Calculated properties

Task: estimate the r²SCAN result for Be on C's site next to interstitial H in C (Fd-3m) (remark: at or just beyond a band edge in HSE06).
Answer: (+/0) charge transition level above the VBM -0.27 eV

Q: What does r²SCAN give for a neutral cobalt-site vacancy (VCo) in Mn2Co3Al (Cmmm) (site 2c at 0.5 0 0.5, Co-rich)?
A: The unrelaxed defect formation energy is 1.83 eV and the change in total magnetic moment is 3.3 Bohr magnetons.

Q: What does r²SCAN+rVV10 shifted to the HSE06 gap give for Nb3SeICl6 (P3m1)?
A: The ordinary refractive index at 589 nm is 2.31 and the real part of the refractive index for E ∥ c at 589 nm is 2.65.

Task: estimate the r²SCAN result for Si3PON5 (P1).
Answer: r²SCAN fraction of the positive part of CTE(300 K) compensated by modes with γi < 0 29 %

Task: estimate the r²SCAN result for Na4Pm3TbS8 (R-3m).
Answer: E above hull 2 meV per atom and mass per unit volume 4.12 g/cc

Q: What does PET-OMat-S (machine-learned potential) give for Y4MnFeZn2C2 (I4/mmm)?
A: The formation energy is -0.37 eV atom⁻¹.

Task: estimate the r²SCAN+rVV10 result for Li3CeCl7 (Cm).
Answer: electric field gradient Vzz at Ce 6.73 ×10²¹ V/m² and (Vxx − Vyy)/Vzz at the Ce site 0.35

Q: What does HSE06 give for CaAuBi (P63mc)?
A: The theoretical Eg (with SOC) is 0.00 eV.

Q: What does r²SCAN give for SrAlSiH (P3m1)?
A: The maximum Pockels coefficient r_max is 9.07 pm/V, the (n³r)_max is 275 pm/V and the largest electro-optic n³r normalised to the permittivity along the field is 15.6 pm/V.

Q: What does r²SCAN give for Ti(PO4)F (C2/c)?
A: The second-order elastic constant C11 is 283 GPa, the second-order elastic constant C12 is 55.5 GPa, the second-order elastic constant C13 is 91.0 GPa, the second-order elastic constant C22 is 66.8 GPa, the second-order elastic constant C23 is 12.0 GPa and the second-order elastic constant C33 is 179 GPa.

Task: estimate the HSE06 with spin–orbit coupling result for free holes in Ba2Mg3F10 (C2/m) (remark: The holes are so heavy that they may hop rather than move in bands, which the calculation assumes).
Answer: Seebeck coefficient α for a doping density of 1e+18/cm³ at 600 K 814 μV K⁻¹, Seebeck coefficient α for a doping density of 1e+19/cm³ at 600 K 616 μV K⁻¹, Seebeck coefficient α for a doping density of 1e+20/cm³ at 600 K 418 μV K⁻¹ and Seebeck coefficient α for a doping density of 1e+21/cm³ at 600 K 222 μV K⁻¹

Q: What does HSE06 give for PtZnSn (Pnma)?
A: The theoretical E_gap is 0.00 eV.

Q: What does PET-OMat-S (machine-learned potential) give for lead monoxide (PbO) (Fm-3m)?
A: The average volume per atom is 18.2 A^3/atom.
In the lab, PbO (P4/nmm) shows a volume of 19.64 Å³/atom (2 K, diffraction).

Task: estimate the r²SCAN result for Zn2Ga2Bi (I4/mmm).
Answer: imaginary dielectric function ε2 (interband only) at 0.5 eV 90, imaginary dielectric function ε2 (interband only) at 0.75 eV 84, imaginary dielectric function ε2 (interband only) at 1 eV 76, imaginary dielectric function ε2 (interband only) at 1.25 eV 68, imaginary dielectric function ε2 (interband only) at 1.5 eV 63 and imaginary dielectric function ε2 (interband only) at 2 eV 33

Q: What does HSE06 give for yttrium digermanate (Y2Ge2O7) (C2/m) (+1% biaxial strain in the (001) plane)?
A: The theoretical E_gap is 5.86 eV.

Q: What does r²SCAN give for Fe2PtAu (Pmmm)?
A: The μ_0M_s is 1.35 T and the Fermi-level spin polarization is -55 %.